{"formula": "ZrSe2", "sg": "P21/m, monoclinic", "case": "in the ZrS2 lattice", "measured": "unstrained ZrSe2 (P-3m1): smallest direct gap = 1.61 eV", "xc": "hybrid DFT (HSE06)", "calculated lowest direct bandgap [eV]": 1.151}
{"formula": "Mg3Sr2BaO6", "sg": "C2, monoclinic", "case": "+4.5% [100]/[010] shear strain", "xc": "EV93", "calculated lowest direct bandgap [eV]": 3.947}